First-principles data

When holes in MgCdSi2As4 [I-4] is calculated with r²SCAN with spin–orbit coupling, the 900 K Seebeck coefficient when doped to 1e+18 carriers per cubic centimeter is 706 μV K⁻¹, the 900 K Seebeck coefficient when doped to 1e+19 carriers per cubic centimeter is 509 μV K⁻¹, the 900 K Seebeck coefficient when doped to 1e+20 carriers per cubic centimeter is 320 μV K⁻¹ and the 900 K Seebeck coefficient when doped to 1e+21 carriers per cubic centimeter is 154 μV K⁻¹.
We ran r²SCAN shifted to the HSE06 gap on VCu3SeS3 [R3m, no. 160] and found that its static refractive index n(0) is 2.71, its ion-clamped dielectric constant is 7.34, its n at 589 nm is 3.14, its double refraction at long wavelengths is 0.039, its 589 nm birefringence is 0.059 and its direct-transition absorption onset at α = 1 × 10⁴ cm⁻¹ is 2.46 eV.
We ran r²SCAN on Cu4In3AlSe8 [P1] and found that its average electronic dielectric constant is 10.07.
We ran r²SCAN on YSeF [Pnma] (remark: doubtful) and found that its direction-averaged optical dielectric constant is 4.700 and its mean long-wavelength refractive index is 2.168.
We ran r²SCAN+rVV10 on CdGaSbTe [I212121] and found that its bulk modulus B_0 is 47 GPa.
We ran MS1 on hexagonal uranium sesquinitride and found that its magnetic moment per atom is 0.60 μB/atom.
When Sr3As4S9 [Pna2_1, no. 33] is calculated with HSE06, the calculated direct band gap is 2.45 eV and the calculated band gap with SOC is 2.11 eV.
When AmCe2O6 [P-3m1, no. 164] is calculated with r²SCAN, the mean net atomic charge of Ce from Bader analysis is 2.40 e, the mean net atomic charge of Am from Bader analysis is 2.37 e and the mean net atomic charge of O from Bader analysis is -1.19 e.
We ran r²SCAN+rVV10 on 40.8HfO2-19.7Al2O3-27.6SiO2-11.8Y2O3 glass (mol%) (remark: a learned potential made the glass) and found that its harmonic phonon specific heat at 500 K is 0.519 J g⁻¹ K⁻¹ and its harmonic phonon specific heat at 600 K is 0.542 J g⁻¹ K⁻¹.
We ran HSE06 on ordered Ba0.5Sr0.5Au2 [C2/m, no. 12] and found that its calculated VBM–CBM gap is 0.00 eV.
When Cr2Rb5S6 [C2/c, no. 15] is calculated with r²SCAN+rVV10, the mean net atomic charge of Rb from Bader analysis is 0.82 e, the mean net atomic charge of Cr from Bader analysis is 1.34 e and the mean net atomic charge of S from Bader analysis is -1.13 e.
We ran r²SCAN on KNiF2Cl2 [P4/mmm] (on the lattice of KTiF2Cl2) and found that its frequency of the lowest Γ-point optical mode (negative values denote imaginary frequencies) is 75.83 cm⁻¹.
When cesium tribromide [Pnma, no. 62] is calculated with r²SCAN+rVV10, the volume per atom is 37.9 Å³ per atom.
We ran LDA on Au2Fe3 [P4/mmm, no. 123] and found that its electronic density of states near the Fermi level (within about 0.2 eV) is 1.034 states/eV per atom, its spin polarization near E_F is -59.92 % and its largest on-site spin moment is 2.828 μB.
When h-gallium telluride is calculated with HSE06+D3, the volume per atom is 28.8 Å³ per atom. In the lab, GaTe (C2/m) shows a volume of 29.94 Å³/atom (diffraction).
We ran r²SCAN on CsH5I2O6F4 [P2_1/c, no. 14] and found that its first-order pressure coefficient of the electronic gap is -92.8 meV/GPa, its calculated band gap volume deformation potential is 1.73 eV, its calculated direct-gap volume deformation potential a_V is 1.73 eV and its K is 18.6 GPa.